- Ce2N2Se (P-3m1), neutral Ce vacancy, Ce-rich: r2SCAN meta-GGA ΔEf 8.23 eV
- CoNiAgSb4 (C2/m): PET-OMat-S (machine-learned potential) V/N 21.0 Å^3/atom
- Zr2Cu2Si3 (No. 63): r2SCAN meta-GGA R at λ = 450 nm 50 %, R at λ = 550 nm 54 %, R at λ = 633 nm 52 %, R at λ = 650 nm 51 %
- NbFeGe (No. 129): r2SCAN meta-GGA Nb 4d orbital occupancy per atom 4.4, centroid of the occupied Nb 4d PDOS (EF = 0) -2.52 eV, Fe 3d orbital occupancy per atom 6.7, centroid of the occupied Fe 3d PDOS (EF = 0) -2.95 eV, Ge 4s orbital occupancy per atom 1.3, centroid of the occupied Ge 4s PDOS (EF = 0) -9.92 eV
- AlTi4N3 (No. 194): MS2 elastic constant C33 393 GPa, elastic constant C44 173 GPa, elastic constant C66 163 GPa
- K3H2F (No. 71), P = 1.5 GPa: SG4 static dielectric constant κ 6.5
- InPS4 (I-4), interstitial H: r2SCAN with HSE06 band edges zero-phonon energy for hole capture at a centre of charge -1 1.82 eV, Franck-Condon shift dFC for capture of a hole by a center of charge -1 0.77 eV, mean phonon energy ħω for hole capture at q = -1 31 meV, lower bound on the HR factor for hole capture at charge -1 24.9, classical barrier for nonradiative hole capture in charge state -1 0.36 eV, luminescence band maximum for radiative capture of a hole by the defect with charge -1 1.05 eV
- YSc2Sb3, (100) film, around 8 Å thick, {110} surface in the parent cubic setting, substitutional Er on the outermost Y sites: DFT (PBEsol) mean nearest-neighbor separation 2.897 Å, thickness d from the bottommost to the topmost atom 6.654 Å, nearest-neighbour separation between a substitutional atom and the host film 2.951 Å
- MgLa2Te4 (No. 166): HSE06+D3(BJ) theoretical minimum direct band gap 2.451 eV
- C6H14N4O6 (No. 14): r2SCAN+rVV10 N 2p orbital occupancy per atom 3.9, DOS-weighted average of E − E_VBM over occupied N 2p states -4.76 eV
- Zr5Co2Cu (No. 140): r2SCAN meta-GGA V/N 18.3 Å^3/atom
- amorphous MgAl2O4, C on O's site, mean over sites: HSE06 hybrid DFT (remark: this method failed its lab check; a learned potential made the glass) double donor level (+1/+2) above Ev 2.57 eV, double donor level (+1/+2) below Ec 2.60 eV, donor level (0/+1) above Ev 3.02 eV, donor level (0/+1) below Ec 2.16 eV, acceptor level (-1/0) above Ev 3.16 eV, acceptor level (-1/0) below Ec 2.01 eV
- Laves phase CsBi2 (Fd-3m): HSEsol T_Debye 120 K [observed: Debye temperature 123 K (single crystal, calorimetric, low-temperature specific heat)]
- Ir2MnTe6, (010) film, roughly 8 angstroms thick, using the ordered phase's crystallographic axes, outermost iridium atoms replaced by rhodium: DFT (PBEsol) electronic DOS in a window of about ±0.2 eV centered on the Fermi energy 0.595 states/eV per atom, spin polarization near the Fermi level -2.70 %, maximum spin magnetic moment on a single atom 3.187 Bohr magnetons
- Pb3Ta2O8 (No. 166), lattice parameters set to Ba3Ta2O8 values: DFT (PBEsol) wavenumber of the lowest-lying optical phonon at the Brillouin zone centre (negative if imaginary) -55.71 cm^-1
- ordered CuIn1.5Ga0.5 (No. 115): DFT (PBEsol) enthalpy of formation -0.02 eV/atom